First-principles data

1. (10-12) TiZr₂Ba₃O₉ surface (space group P-3m1), a half layer of O termination above Ba₃Zr₂TiO₃, from the bulk band edges: hybrid DFT (HSE06) surface ionization potential (IP) 6.95 eV
2. (11-20) ScKSe₂ surface (space group R-3m), t_film = 7.9 Å: HISS surface ionization potential (IP) 5.43 eV
3. (101) anatase titanium dioxide surface (space group I4₁/amd): r²SCAN+rVV10 surface ionization potential (IP) 7.75 eV [expt.: surface ionisation energy = 8.07 eV ((101) face, photoelectron spectroscopy)]
4. Ba8Ni6N7 (space group C2/c), (010) surface, ending in 2 Ba over 2 N, from the bulk band edges: DFT (r2SCAN) surface ionization potential (IP) 2.52 eV
5. (001) ZnCdGe₂As₄ surface (space group I-4), a half layer of As termination above ZnGe, from the bulk band edges: hybrid DFT (HSE06) surface ionization potential (IP) 5.33 eV
6. (001) BiYO₄ surface (space group P2/c), a half layer of O termination above a half layer of O, O and YBi, from the bulk band edges: hybrid DFT (HSE06) surface ionization potential (IP) 8.73 eV
7. (100) WO₉S₂ surface (space group P2₁/c), O termination above O, from the bulk band edges: hybrid DFT (HSE06) surface ionization potential (IP) 10.34 eV
8. (011) HfLa₂Se₅ surface (space group Pnma), La termination above Se, from the bulk band edges: hybrid DFT (HSE06) surface ionization potential (IP) 4.54 eV
9. germanium monosulfide (GeS) (space group P4/nmm), (100) slab, a half layer of GeS termination above GeS, from the bulk band edges: hybrid DFT (HSE06) surface ionization potential (IP) 4.70 eV [expt.: GeS (orthorhombic layered, Pnma): surface ionisation energy = 5.74 eV (XPS)]
10. strontium thioaluminate (SrAl₂S₄) (space group Fddd), (010) slab, S termination above 2 Sr, from the bulk band edges: hybrid DFT (HSE06) surface ionization potential (IP) 5.94 eV
11. (311) Ag₃Te surface (space group Pm-3m), t_film = 7.7 Å: r²SCAN+SOC surface ionization potential (IP) 5.28 eV
12. Mg2Ti3O8 (space group P-1), (001) surface: DFT (r2SCAN) surface ionization potential (IP) 7.05 eV
13. BiCuSeTe (space group R-3m), two-dimensional crystal, thickness 1 layer: rev-vdW-DF2 surface ionization potential (IP) 5.16 eV
14. (100) monoclinic hafnia surface, t_film = 15.1 Å: DFT (r2SCAN) surface ionization potential (IP) 7.53 eV
15. NiPS3 (space group C2/m), (001) surface, ending in 3 S over P, from the bulk band edges: r²SCAN+rVV10 surface ionization potential (IP) 6.19 eV [expt.: NiPS3 (C2/m): surface ionisation energy = 6.2 eV (UV photoelectron spectroscopy)]
16. (10-10) Ba₃RhC₃N₃ surface (space group P6₃/m): DFT (r2SCAN) surface ionization potential (IP) 1.81 eV
17. (010) UPb₂TeO₈ surface (space group P2₁/c), O termination above Pb, from the bulk band edges: hybrid DFT (HSE06) surface ionization potential (IP) 7.14 eV
18. (001) C₈H₁₂Cu₂O₈P₂ surface (space group P2₁/c), H (out of H₂P) termination above H (out of HO), HO, a half layer of C, O (out of HO), HP (out of H₂P) and CH, from the bulk band edges: r²SCAN+rVV10 surface ionization potential (IP) 6.70 eV
19. (001) InPt₂SbSe₂ surface (space group P2₁): DFT (r2SCAN) surface ionization potential (IP) 5.44 eV
20. Mg4TeSe2S (space group P-4m2), (114) surface, ending in Mg2Se over TeS, from the bulk band edges: r²SCAN+rVV10 surface ionization potential (IP) 5.82 eV
21. (102) Be₂CdMgSe₄ surface (space group I-42m): r²SCAN+rVV10 surface ionization potential (IP) 6.12 eV
22. (11-20) hexagonal perovskite rubidium cobalt trichloride surface, t_film = 10.4 Å: HISS (remark: doubtful: this k-mesh is coarse for a metal) surface ionization potential (IP) 7.72 eV
23. (111) double perovskite NbScBa₂O₆ surface (space group Fm-3m), a half layer of Sc termination above BaO₃, from the bulk band edges: DFT (r2SCAN) surface ionization potential (IP) 3.57 eV
24. (100) Sc₅Y₂N₇ surface (space group C2/m), t_film = 10.2 Å: DFT (PBEsol) surface ionization potential (IP) 2.94 eV
25. (01-12) corundum-type indium(III) oxide surface: DFT (r2SCAN) surface ionization potential (IP) 6.17 eV [expt.: In2O3 (Ia-3): surface ionisation energy = 8.15 eV]
26. (10-11) RuCaBa₃O₆ surface (space group R-3c), O termination above BaCa, from the bulk band edges: hybrid DFT (HSE06) surface ionization potential (IP) 2.77 eV
27. InAl2F9 (space group P-3c1), (01-12) surface: DFT (r2SCAN) surface ionization potential (IP) 8.88 eV
28. (100) Cu₂Ge₃O₈ surface (space group C2/m), t_film = 9.6 Å: hybrid DFT (HSE06) (remark: not the ground state) surface ionization potential (IP) 7.49 eV
29. manganese(II) fluorosulfate (MnS₂O₆F₂) (space group P-3), two-dimensional crystal, 2-layer slab: HSE06+D3(BJ) surface ionization potential (IP) 7.92 eV
30. (310) Al₂BaSe₄ surface (space group P4/nbm), 0.5 Se (out of 2 Se) termination above a half layer of Ba, 0.5 Se (out of 2 Se), a half layer of Al, 1.5 Se (out of 2 Se), a half layer of Ba, 1.5 Se (out of 2 Se) and 2 Al, from the bulk band edges: r²SCAN+rVV10 surface ionization potential (IP) 5.28 eV
31. Cd4TeSeS2 (space group I-42m), (102) surface, ending in Cd over Cd2TeSeS2, from the bulk band edges: hybrid DFT (HSE06) surface ionization potential (IP) 6.19 eV
32. (110) pyrite-type magnesium ditelluride surface, MgTe₂ (out of Mg₂Te₂) termination above Te, from the bulk band edges: hybrid DFT (HSE06) surface ionization potential (IP) 5.52 eV